Computed values

DFT (r2SCAN) gives the (0 0 1) surface plane of orthorhombic LaAl (No. 63) (terminated by La2Al over Al) a workfunction of 3.0 eV.

optB86b-vdW predicts that monoclinic Y3Ga2InN6 (No. 12) (remark: doubtful: it includes the strain energy of another functional's geometry) has a heat of formation of -0.9 eV/atom.

DFT (r2SCAN) predicts that the (001) surface of θ-CuGa2 (P4/mmm) (ending in Ga over Cu) has a scalar surface stress ½ Tr f (positive if tensile) of 2.2 N/m.

DFT (r2SCAN) predicts that tetragonal Hf2ZrNi4Sb4 (No. 121) (temperature: 300 K) has a cubic force at classical thermal amplitudes (% of harmonic) of 13, a four-phonon percentage of the total scattering rate of heat-carrying phonons of 2 and a percentage of κ_lat carried by phonon coherences of 2.

r²SCAN+rVV10 predicts that trigonal Sb3Te2S (No. 164) has an intensity reflection coefficient at 450 nm of 66 %, an intensity reflection coefficient at 550 nm of 62 %, an intensity reflection coefficient at 633 nm of 60 % and an intensity reflection coefficient at 650 nm of 59 %.

r²SCAN+rVV10 predicts that amorphous Zr35Te65 oxide (remark: a learned potential made the glass; this method failed its lab check; its conductivities tend to be low) has an Allen–Feldman (AF) thermal conductivity at T = 300 K of 0.580 W/mK and a thermal diffusivity a (T = 300 K) of 0.275 mm²/s.

DFT (r2SCAN) predicts that tetragonal Ti4NiSi (No. 124) has a N_3d(EF) of Ti in states/(eV·Ti atom) of 0.96, a N_3d(EF) of Ni in states/(eV·Ni atom) of 0.30 and a N_3p(EF) of Si in states/(eV·Si atom) of 0.11.

the study of a defect (r²SCAN, against HSE06's band edges, with one trapped carrier's self-interaction removed) gives thallium incorporated on the cadmium sublattice (Tl_Cd) in tetragonal CdZnS2 (No. 115) a ΔEf of the defect at midgap under optimal growth conditions for its formation of 0.32 eV.

DFT (r2SCAN) gives orthorhombic Ba3Ni (No. 65) a mean atomic volume of 49 Å³ per atom.

r²SCAN + spin-orbit coupling predicts that triclinic NaClO4·2H2O (No. 2) has a r2SCAN band gap with spin-orbit coupling of 6.31 eV.

DFT (r2SCAN) predicts that orthorhombic CaPd2Ag10 (No. 69) has an electric field gradient Vzz at Ca of -0.62 ×10²¹ V/m², a η of the EFG at Ca of 0.51, a magnitude of the Ca quadrupole coupling constant of 0.609 MHz, a highest-frequency Ca NQR line of 0.127 MHz, an electric field gradient Vzz at Pd of -4.89 ×10²¹ V/m² and a η of the EFG at Pd of 0.76.

DFT (r2SCAN) predicts that UNi2Sn (Fm-3m) has a density of states within about 0.2 eV of the Fermi energy of 1.018 states/eV per atom, an avg. Fermi velocity vF of 2.130 10⁵ m/s, a G_VRH of 53.42 GPa, a Young's modulus (Voigt–Reuss–Hill average) of 143.9 GPa, a stiffness matrix element C11 of 251.8 GPa and a stiffness matrix element C12 of 109.0 GPa.

r²SCAN + spin-orbit coupling predicts that trigonal Mo2TeSe2S (No. 156) (remark: The undoped crystal's own electrons and holes change the coefficient by 10 μV/K or more up to 10²⁰ per cm³ at 300 K, up to 10²⁰ at 600 K and up to 10²¹ at 900 K, and the second set's often at heavier doping and lower temperature too. Those values hang on the overlap, and on giving electrons and holes the same relaxation time. r2SCAN can close a real gap. HSE06 gives these bands no gap) has an intrinsic thermopower at 300 K of 24 μV/K, an intrinsic thermopower at 600 K of 12 μV/K and an intrinsic thermopower at 900 K of 2 μV/K.

r²SCAN+rVV10 gives cubic zirconia(110) with a molybdenum trioxide (100) overlayer a work of interfacial separation of 0.70 J/m², a shortest distance across the interface of 2.25 Å and an interface dipole Δ of 1.12 eV.

r²SCAN + spin-orbit coupling predicts that orthorhombic Ba2ZnBiSb (No. 36) (remark: The undoped crystal's own electrons and holes change the coefficient by 10 μV/K or more up to 10¹⁸ per cm³ at 300 K, up to 10¹⁹ at 600 K and up to 10¹⁹ at 900 K, and the second set's often at heavier doping and lower temperature too. Those values, of which some even have their sign reversed, hang on the gap, and on giving electrons and holes the same relaxation time. r2SCAN usually makes a gap too narrow. HSE06 gives these bands a gap of 0.25 eV) has an intrinsic σ/τ along c at 300 K of 0.033 ×10¹⁸ per Ω m s, an intrinsic σ/τ along c at 600 K of 0.33 ×10¹⁸ per Ω m s and an intrinsic σ/τ along c at 900 K of 0.94 ×10¹⁸ per Ω m s.

r²SCAN+rVV10 with HSE06 band edges predicts that TiPtGe(110) covered by boron subphosphide (10-11) has a hole barrier from the film into the substrate of -1.35 eV and an electron barrier from the substrate into the film of 0.344 eV.

optPBE-vdW predicts that TiWNiAl (F-43m) has a heat of formation of -0.1 eV/atom.

r²SCAN + spin-orbit coupling gives orthorhombic BaCaPb (No. 62) (remark: The undoped crystal's own electrons and holes change the coefficient by 10 μV/K or more up to 10¹⁹ per cm³ at 600 K and up to 10²⁰ at 900 K, and the second set's often at heavier doping and lower temperature too. Those values, of which some even have their sign reversed, hang on the gap, and on giving electrons and holes the same relaxation time. r2SCAN usually makes a gap too narrow) a thermopower S (undoped, c direction, 300 K) of -577 μV/K, a thermopower S (undoped, c direction, 600 K) of -336 μV/K and a thermopower S (undoped, c direction, 900 K) of -259 μV/K.

r²SCAN+rVV10 gives monoclinic C8H4Br3N (No. 14) an E_hull of 298 meV atom⁻¹, an E_coh per atom of 4.95 eV/atom and a theoretical density of 2.64 g/cm^3.

DFT (r2SCAN) predicts that cubic Ba2NbSnO6 (No. 225) (remark: without LO-TO splitting) has a highest Γ-point phonon frequency of 711 1/cm.

DFT (r2SCAN) predicts that Y7Pd2Se2 (Imm2) has a stiffness matrix element C11 of 114 GPa, a stiffness matrix element C12 of 50.6 GPa, a stiffness matrix element C13 of 50.3 GPa, a stiffness matrix element C22 of 113 GPa, a stiffness matrix element C23 of 38.4 GPa and a stiffness matrix element C33 of 75.5 GPa.

r²SCAN+U gives double perovskite Ba2MnMoO6 a n(O 2p) per atom summed over filled states of 5.1 and an occupied O 2p band center relative to the valence band maximum of -3.12 eV.

r²SCAN0 predicts that a neutral lanthanum-site vacancy (V_La) in rhombohedral LaScFe2O6 (No. 146) (40-atom host supercell) has a calculated largest energy gap near the Fermi level of 1.835 eV, a calculated energy gap between occupied and unoccupied states of 0.000 eV, a total magnetic moment per cell of 37 Bohr magnetons and a max. atomic spin moment ms of 4.288 Bohr magnetons.

DFT (r2SCAN) gives rhombohedral Hf8Zr3 (No. 166) a resistivity–mean free path product along the worst axis of 9.63 ×10⁻¹⁶ Ω m².

DFT (r2SCAN) gives the (11-20) surface plane of hexagonal Ba3Cr2MoO9 (No. 194) a surface ionisation energy of 4.7 eV.

r²SCAN+rVV10 with HSE06 band edges gives praseodymium incorporated on the magnesium sublattice (Pr_Mg) in monoclinic MgBe2Te3 (No. 9) (remark: further charges may be stable; 4f levels left out) a (0/+1) charge transition level above the VBM of 1.94 eV and a (0/+1) charge transition level below the CBM of 0.82 eV.

DFT (r2SCAN) predicts that orthorhombic Zr6NiZn5 (No. 71) has a n(Zr 4d) per atom summed over filled states of 3.5, a zirconium 4d band centre (filled states only, Fermi level at zero) of -1.83 eV, a n(Ni 3d) per atom summed over filled states of 8.7, a nickel 3d band centre (filled states only, Fermi level at zero) of -2.62 eV, a n(Zn 3d) per atom summed over filled states of 9.9 and a zinc 3d band centre (filled states only, Fermi level at zero) of -7.35 eV.

DFT (r2SCAN) gives tetragonal Mg2Zn2In (No. 127) a plasma frequency of 7.15 eV, a root-mean-square Fermi velocity of 10.8 ×10⁵ m/s, an interconnect figure of merit ρλ of 11.2 ×10⁻¹⁶ Ω m², a ħω_p,min of 6.31 eV, an ωp,max of 8.58 eV and a best-axis ρλ of 8.35 ×10⁻¹⁶ Ω m².

r²SCAN+rVV10 predicts that Rb2CaPaSe4 (P2/m) has a n(Rb 4p) per atom summed over filled states of 6.0, an occupied Rb 4p band center relative to the valence band maximum of -11.83 eV, a n(Pa 6d) per atom summed over filled states of 2.4, a n(Pa 5f) per atom summed over filled states of 1.8, an occupied Pa 5f band center relative to the valence band maximum of -0.98 eV and a n(Se 4p) per atom summed over filled states of 4.9.

DFT (r2SCAN) gives rhombohedral Y2Mg15Zn2 (No. 166) a calculated bandgap energy of 0.0 eV.

MACE-MPA-0 (machine-learned potential) predicts that SrCu3Ag2 (Imm2) has a highest Γ-point phonon frequency of the simulation cell of 210.6 1/cm and a formation energy referenced to the F-43m phases of SrAg5 and SrCu5 of 63.87 meV atom⁻¹.

r²SCAN+rVV10 predicts that orthorhombic SnSe2 (No. 43) has a mean atomic volume of 34 Å³ per atom. As measured, SnSe2 (P-3m1) has a volume of 25.73 Å³/atom (diffraction).